PaErCa2Sb4 in P2/m by HSE06 (remark: 4f levels left out) -> computed bandgap 0.38 eV
PtPd3Te8 in C2/m by HSE06 -> computed bandgap 0.00 eV
ordered HfSi0.5Ge0.5O4 in C222 by r²SCAN -> computed bandgap 4.16 eV
CrTaSiC3 in P3m1, on the lattice of TaMoSiC3 by LAK -> computed bandgap 0.00 eV
BiCa3Te4 in I4/mmm by r2SCAN+rVV10 -> computed bandgap 0.00 eV
chalcopyrite lithium selenogallate by HSE06 -> computed bandgap 3.16 eV; vs experimental value: band gap 3.4 eV (powder, optical band gap)
NdCoSi3 in I4mm by r²SCAN (remark: 4f levels left out) -> computed bandgap 0.00 eV
Mo4Bi2BaO16 in C2/c by HSE06 -> computed bandgap 4.05 eV